[PET-OMAD, quasi-harmonic to first order, on a structure that the potential relaxed and DFT didn't] MgY (Pm-3m): αL (directional avg., 300 K, ML potential) = 15.9 10⁻⁶/K, mean linear thermal expansion coefficient from 300 to 1000 K predicted by a machine-learning potential = 16.4 10⁻⁶/K, mean Grüneisen constant at 300 K using a machine-learned force field = 1.29, MLIP-predicted isochoric thermal pressure coefficient at 300 K = 1.91 MPa/K, MLIP-predicted coefficient of thermal expansion αa at 300 K = 15.9 10⁻⁶/K, linear thermal expansion coefficient along the b axis at 300 K from a machine-learned potential = 15.9 10⁻⁶/K
[PET-OMAD, quasi-harmonic to first order (on a structure that the potential relaxed and DFT didn't)] NbO (Pm-3m): αL (directional avg., 300 K, ML potential) = 5.6 10⁻⁶/K, mean linear thermal expansion coefficient from 300 to 1000 K predicted by a machine-learning potential = 6.7 10⁻⁶/K, mean Grüneisen constant at 300 K using a machine-learned force field = 1.41, MLIP-predicted coefficient of thermal expansion αa at 300 K = 5.6 10⁻⁶/K, linear thermal expansion coefficient along the b axis at 300 K from a machine-learned potential = 5.6 10⁻⁶/K, thermal expansion coefficient along the c axis at 300 K from a machine-learned potential = 5.6 10⁻⁶/K; vs measured: linear thermal expansion coefficient = 4.8 10⁻⁶/K (295 to 1123 K, quoted in a table)
[a learned potential, quasi-harmonic to first order, on a structure that the potential relaxed and DFT didn't] MgPd6SnB (F-43m): αL (directional avg., 300 K, ML potential) = 11.5 10⁻⁶/K, mean linear thermal expansion coefficient from 300 to 1000 K predicted by a machine-learning potential = 12.1 10⁻⁶/K, mean Grüneisen constant at 300 K using a machine-learned force field = 2.21, MLIP-predicted isochoric thermal pressure coefficient at 300 K = 5.73 MPa/K, MLIP-predicted coefficient of thermal expansion αa at 300 K = 11.5 10⁻⁶/K, linear thermal expansion coefficient along the b axis at 300 K from a machine-learned potential = 11.5 10⁻⁶/K
[a learned potential, quasi-harmonic to first order, on a structure that the potential relaxed and DFT didn't] BiHf14 (R-3): αL (directional avg., 300 K, ML potential) = 7.1 10⁻⁶/K, mean linear thermal expansion coefficient from 300 to 1000 K predicted by a machine-learning potential = 7.2 10⁻⁶/K, mean Grüneisen constant at 300 K using a machine-learned force field = 1.24, MLIP-predicted isochoric thermal pressure coefficient at 300 K = 2.24 MPa/K, MLIP-predicted coefficient of thermal expansion αa at 300 K = 7.5 10⁻⁶/K, linear thermal expansion coefficient along the b axis at 300 K from a machine-learned potential = 7.5 10⁻⁶/K